Calculated properties

DFT (r2SCAN) predicts that rhombohedral intermetallic Sc4RhAu2Ag(10-10) in No. 166 (slab thickness = 6.8 Å) has a mean distance to the closest neighbouring atom of 2.717 Å, a slab thickness between the outermost nuclei of 5.488 Å and a smallest interatomic separation of 2.559 Å.
hybrid DFT (HSE06) predicts that a N dopant on an O site in ZnO (zinc oxide) has an emission FWHM at 300 K for hole capture in charge state -1 of 0.49 eV.
DFT (r2SCAN) gives a F dopant on an O site adjacent to a N dopant on an O site in tetragonal ZrSiO4 in No. 141 a metastable (4+/3+) defect level above the top of the valence band of -0.35 eV, a metastable (3+/2+) defect level above the top of the valence band of 0.04 eV and a metastable (0/-) defect level above the top of the valence band of 5.25 eV.
DFT (r2SCAN) predicts that a neutral Ca-on-Sr antisite in tetragonal intermetallic SrCa2Ga2 in No. 127 (30-atom supercell) has an average displacement of first-nearest-neighbor atoms away from the defect site of -0.040 Å and a largest displacement magnitude among host-lattice atoms of 0.051 Å.
DFT (r2SCAN) gives orthorhombic LiGaS2 (lithium gallium sulfide) in No. 33 (temp. 300 K) a lattice thermal conductivity κL of 12 W m⁻¹ K⁻¹, an isotope-pure lattice thermal conductivity (LTC) of 12 W m⁻¹ K⁻¹, a phonon thermal conductivity κph in grains of size 100 nm of 6.0 W m⁻¹ K⁻¹, a thermal diffusivity due to phonons of 6.7 mm²/s, a CV of 1.79 MJ/(m³ K) and an anharmonic phonon linewidth as a percentage of phonon frequency (weighted by heat capacity) of 0.87. When it is measured, the thermal conductivity is 8.44 W/(m K) (along a, 296.5 K, laser flash).
DFT (r2SCAN) predicts that monoclinic Cu2MoO6 (copper molybdenum oxide) in No. 12 has a calculated VBM–CBM gap of 0.3 eV.
r²SCAN shifted to the HSE06 gap gives cubic Na10CaSi12 (sodium calcium silicide) in No. 217 a long-wavelength limit of the optical refractive index n∞ of 3.33, an ε_inf of 11.1, a refractive index at a wavelength of 589 nm of 4.22, a photon energy at which the direct absorption coefficient reaches 1 μm⁻¹ of 1.53 eV, a calculated absorption onset relative to the band gap of 0.16 eV and a photon energy at which the direct absorption coefficient reaches 10 μm⁻¹ of 1.84 eV.
PET-OMat-S (machine-learned potential) predicts that tetragonal ordered LuW0.5Mo0.5 in No. 99 has a compression modulus of 74 GPa.
hybrid DFT (HSE06) predicts that rhombohedral NiMn5(PO4)6 in No. 146 has a calculated VBM–CBM gap of 1.5 eV.
DFT (r2SCAN) gives a (01-12) slab of rhombohedral Ba4HfO6 (barium hafnium oxide) in No. 167 (terminated by a half layer of Ba, with O beneath) a mean specific surface energy of 0.82 J/m² and a directionally averaged mean tensile surface stress f of 0.8 N/m.
r²SCAN+U predicts that rhombohedral CrMoO3 (chromium molybdenum oxide) in No. 148 has an E_f of -2.1 eV atom⁻¹.
r²SCAN+rVV10 predicts that trigonal MgBr2 (magnesium bromide) in No. 164 (temp. 300 K) has a phonon frequency below which 50% of the heat is carried of 58 cm⁻¹ and a phonon frequency below which 90% of the heat is carried of 115 cm⁻¹.
DFT (r2SCAN) gives ScCr2B6 in P6/mmm a volume-normalized absorption cross section of a small nanosphere in water (400–700 nm) of 15 μm²/μm³ and a volume-normalized absorption cross section of a small nanosphere in water (700–1350 nm) of 4.7 μm²/μm³.
hybrid DFT (HSE06) gives monoclinic Lu2Si2O7 in No. 12 a calculated smallest direct gap of 6.493 eV. As measured, Lu2Si2O7 (C2/m) has an optical gap of 7.15 eV (10 K, exciton peak in synchrotron VUV luminescence excitation).
DFT (r2SCAN) predicts that hexagonal intermetallic Y3RhIn5 in No. 189 has an a-axis resistivity at 300 K of 25 μΩ·cm and an electrical resistivity along the c axis at 300 K of 32 μΩ·cm.
r²SCAN+U predicts that LiCrO2 in Fd-3m has an E_f of -2.4 eV atom⁻¹.